* FeRuRhSn (F-43m): r²SCAN volume 14.9 Å^3/atom
* Y2TiNi3Ge4 (P-4m2): r²SCAN volume 16.6 Å^3/atom
* C12H34Cl2N4O2P2Pt (P-1): r2SCAN+rVV10 volume 9.2 Å^3/atom
* C6H22N2O6P2 (P2_1/c): r2SCAN+rVV10 volume 8.0 Å^3/atom [lab value: volume 8.55 Å³/atom (183 K, diffraction)]
* MoGeO4 (I4_1md): GGA-PBEsol volume 10.4 Å^3/atom
* Ta3MoN2 (P3m1), -3% (0001) biaxial strain: r²SCAN volume 12.8 Å^3/atom
* GaGe2SbTe6 (P312): r2SCAN+rVV10 volume 31.4 Å^3/atom
* ordered Ba1.5Ca0.5Pt (C2/m): r2SCAN+rVV10 volume 40.9 Å^3/atom